r²SCAN predicts that TiMoN (P3m1, trigonal) has a mean atomic volume of 12.1 Å³/atom. r²SCAN predicts that LaPd₂In (Fm3̄m, cubic) has a mean atomic volume of 21.3 Å³/atom. In experiments on LaPd2In (P63/mmc), the volume is 21.84 Å³/atom (293 K, diffraction). PET-OMat-S (machine-learned potential) gives YB₆ (Pm3̄m, cubic) a mean atomic volume of 9.8 Å³/atom. r²SCAN gives Cs₂B₉C₂N₇ (Amm2, orthorhombic) a mean atomic volume of 15.3 Å³/atom. GGA-PBEsol predicts that Hg3PbF8 (Pm-3m) has a mean atomic volume of 14.8 Å³/atom. r²SCAN predicts that Cr₂B₃ (Cmcm, orthorhombic) has a mean atomic volume of 8.1 Å³/atom. In experiments on it, the volume is 8.10 Å³/atom (diffraction). r2SCAN+rVV10 predicts that TeSO₅ (Cc, monoclinic) has a mean atomic volume of 13.6 Å³/atom. r2SCAN+rVV10 gives PdGeS (P2₁3, cubic) a mean atomic volume of 17.1 Å³/atom. GGA-PBE gives Er₇Au₂Te₂ (Imm2, orthorhombic) a mean atomic volume of 27.3 Å³/atom. Experiment gives Er7Au2Te2 (C2/m) a volume of 26.43 Å³/atom (293 K, diffraction). LDA predicts that rocksalt LaTe has a mean atomic volume of 31.9 Å³/atom. In experiments on it, the volume is 33.11 Å³/atom (diffraction). r2SCAN+rVV10 gives Ge₂OCl₂ (C2/m, monoclinic) a mean atomic volume of 23.8 Å³/atom. GGA-PBEsol predicts that B2 ScCu (Pm3̄m, cubic) has a mean atomic volume of 16.5 Å³/atom. In the lab, it shows a volume of 17.26 Å³/atom (diffraction). r2SCAN+rVV10 gives LiLaTe2 (R-3m) a mean atomic volume of 31.5 Å³/atom. r²SCAN gives LiAlTeCl₂ (Pmn2₁, orthorhombic) a mean atomic volume of 27.9 Å³/atom. GGA-PBE gives rocksalt KH a mean atomic volume of 23.1 Å³/atom. Experiment gives it a volume of 23.15 Å³/atom (diffraction). GGA-PBE predicts that BeAlThN₃ (Cmcm, orthorhombic) has a mean atomic volume of 10.6 Å³/atom.